Calculated properties

At the r²SCAN level, La$_2$Mg$_4$NiAg (Amm2) shows an electron occupation of the 4d subshell per silver atom of 9.8 and a silver 4d band centre (filled states only, Fermi level at zero) of -5.58 eV. At the a hybrid's calculation of manganese's light (HSE06 ΔSCF on r²SCAN+U's structure, scaled to measurement) level, ZnBeGe2N4 (Pc) shows a luminescence energy of divalent manganese of 1.99 eV. At the HSE level, MnNb$_2$O$_6$ (C2/m) shows a magnitude of the largest Mn magnetic moment within atomic spheres of 4.21 μB. At the PET-MAD-S 1.6 (machine-learned potential) level, Ba$_2$Cu$_2$HfS$_5$ (C2/m) shows a K$_0$ of 58 GPa. According to r²SCAN, Dy2ReC2 (Pnma) has a partial DOS of Dy 5d states at E$_F$ per eV and Dy atom of 0.42, a partial DOS of Re 5d states at E$_F$ per eV and Re atom of 0.48 and a partial DOS of C 2p states at E$_F$ per eV and C atom of 0.13. At the r²SCAN level, Ni$_6$Cu$_5$Ge (Immm) shows a CIE L* of 82, a CIELAB a* of 0.00, a CIELAB b* of 6 and a colour coordinate C* (CIELAB) of 6. At the GGA-PBEsol level, Ag2ZnSiS4 (I-4) shows a conduction-band effective mass of 0.19 mₑ. According to r²SCAN+rVV10, tetragonal Pt$_2$Si(112) covered by cubic Co$_2$FeSi(110) has a work of separation (WoS) of 3.96 J/m², a minimum atom–atom distance between film and substrate of 2.40 angstrom and a work function difference (Co$_2$FeSi minus Pt$_2$Si) of -0.38 eV. According to r²SCAN, CuMnS$_2$ (Cm) has a plasma energy ħω_p of 1.62 eV, a r.m.s. Fermi speed of 2.45 ×10⁵ m/s, a ρλ of 48.8 ×10⁻¹⁶ Ω m², a lowest Drude plasma frequency of 0.59 eV, a maximum plasma energy ħω_p of 2.27 eV and a ρλ product along the best axis of 26.4 ×10⁻¹⁶ Ω m². According to r²SCAN+rVV10, ZnIn$_2$SnP$_4$ (I$\bar{4}$) has a rigidity modulus of 38 GPa and an E-modulus of 98 GPa. According to r²SCAN+rVV10, monoclinic Ba$_2$TiO$_4$(10$\bar{1}$) covered by monoclinic Cu$_2$GeSe$_3$(010) has a work of separation (WoS) of 1.07 J/m², a minimum atom–atom distance between film and substrate of 1.79 angstrom and an interfacial dipole of 2.97 eV. At the r²SCAN level, NaTiO(AsO4) (P21/c) shows an electric field gradient V$_{zz}$ at Na of 1.24 ×10²¹ V/m², an EFG asymmetry (Na) of 0.42, an unsigned quadrupole coupling constant (QCC) of Na of 3.13 MHz, a position of the highest-frequency peak in the sodium NQR spectrum of 1.61 MHz, an electric field gradient V$_{zz}$ at Ti of -9.63 ×10²¹ V/m² and an EFG asymmetry (Ti) of 0.18.